First-principles data

VCrIr6 in P4/mmm was studied in HSE, where its volume equals 14 Å³ per atom.

ZrSe3 in P21/m, no. 11 (biaxial ε_∥ = +1.5%, (001) plane) was studied in rVV10, where its volume equals 25 Å³ per atom. As measured, unstrained ZrSe3 (P21/m) has a volume of 23.74 Å³/atom (diffraction).

Within r²SCAN, Rh2PtTi2Al2 in R3m (1 + 1 superlattice) is found to have a volume of 16 Å³ per atom.

Within r²SCAN, NiPt2InTe2 in P63/mmc is found to have a volume of 20 Å³ per atom.